Calculations on a vacancy on the S sublattice (VS) in 2H-WS2 (P6_3/mmc) with HSE06 yield a 300 K emission peak width (FWHM) for capture of a VBM hole by the -1 charge state of 0.17 eV. Calculations on an As-on-Cu antisite defect (AsCu) in sinnerite (Cu6As4S9) (Wyckoff site 1a, (x, y, z) = (0.13, 0.05, 0.4), atomic chemical potentials minimizing the defect formation energy) with r2SCAN with HSE06 band edges (remark: further charges may be stable) yield an E_form at the VBM (q = +2) of 1.21 eV. Calculations on alpha-cristobalite GaPO4 with r2SCAN yield an electron m* (∥ b) of 0.53 m_e, an electron effective mass along [100] of 0.53 m_e and an effective electron mass in the c direction of 0.54 m_e. With r2SCAN+rVV10, we obtain for La4AsS3 (Pm-3m) a wavelength at the reflectance minimum of 610 nm and a reflectivity at the dip wavelength of 11 %. Calculations on AgAuZnSiS4 (I-4) with HSE06 (remark: doubtful) yield a harmonic average of the effective mass of holes over crystal directions of 1.009 m_e. With r2SCAN, we obtain for Na2GaAs2 (C2/m) a DOS-weighted average of E − EF over occupied As 4p states of -2.93 eV. With r2SCAN+rVV10 with dielectric-dependent hybrid r2SCAN band edges, we obtain for F-43m AlSb(110) on I-42d CuInTe2(110), fit 2 (remark: this method missed its lab check) a VBO (AlSb − CuInTe2) of -0.18 eV and a CBO (AlSb − CuInTe2) of 0.72 eV. Calculations on BaCo2(PO4)2 (P-3) with r2SCAN+U yield a mh (∥ ab) of 41 m_e and a m*h,∥c of 14 m_e. Calculations on spinel Na2MoO4 with BLYP yield a low-frequency dielectric constant of 7.0. Experimentally, it has a static permittivity of 4.1 (α, ceramic, at 13.394 GHz, sintered at 660 °C). Calculations on electrons in Sr2SnO2Se2 (C2/m) with HSE06 + spin-orbit coupling yield a Seebeck coefficient (1e+18 cm⁻³ doping, 300 K) of -395 μV/K, a Seebeck coefficient (1e+19 cm⁻³ doping, 300 K) of -229 μV/K, a Seebeck coefficient (1e+20 cm⁻³ doping, 300 K) of -156 μV/K and a Seebeck coefficient (1e+21 cm⁻³ doping, 300 K) of -72 μV/K. With r2SCAN, we obtain for BaV2O6 (P2_1/c) a modulus of elasticity in shear of 38.8 GPa, a tensile modulus of 98.6 GPa, a Poisson's ratio (μ) of 0.27, a mass density of 4.64 g/cm^3, a K of 63.3 GPa and a universal anisotropic index of 2.4. In experiments on BaV2O6 (C222), the bulk modulus is 50 GPa (powder X-ray diffraction in a diamond anvil cell below 4 GPa). With r2SCAN+rVV10, we obtain for BaSrCdBiSb (Cmc2_1) an electric field gradient (EFG) Vzz at barium nuclei of 3.95 ×10²¹ V/m², a quadrupole asymmetry parameter for barium of 0.63, a Ba quadrupolar coupling magnitude of 22.5 MHz, a frequency of the uppermost Ba NQR line of 12.0 MHz, an electric field gradient (EFG) Vzz at strontium nuclei of 2.91 ×10²¹ V/m² and a quadrupole asymmetry parameter for strontium of 0.22. Calculations on LiIrSn2 (Fm-3m) with r2SCAN (remark: with most of the surface rearranged) yield an area-averaged γ of the equilibrium crystal shape (ECS) of 0.39 J/m^2, an ECS flatness of 1, an elongation ratio of the Wulff shape of 1, an equilibrium morphology sphericity of 0.97 and a formation energy of a 5 nm nanoparticle of -0.218 eV per atom. Calculations on substitutional As on the P site (AsP) in Ta4CoP (I422) (1 out of 4) with r2SCAN yield a lattice parameter along the a axis of 6.131 Å, a cell length c of 4.946 Å, a ⟨d⟩ from the doped site to its 10 NNs of 2.620 Å and a relative change in mean atomic volume of 0.977 %. With r2SCAN+U+rVV10, we obtain for PbHgMnCl6 (P-31c) a separation of the two highest valence bands in the VBM spin channel of 0.07 eV. Calculations on CsAuUS3 (Cmcm) with r2SCAN+rVV10 yield a mean Bader atomic volume of cesium of 35.7 Å^3, a mean Bader atomic volume of gold of 22.3 Å^3, a mean Bader atomic volume of uranium of 19.3 Å^3 and a mean Bader atomic volume of sulfur of 28.3 Å^3.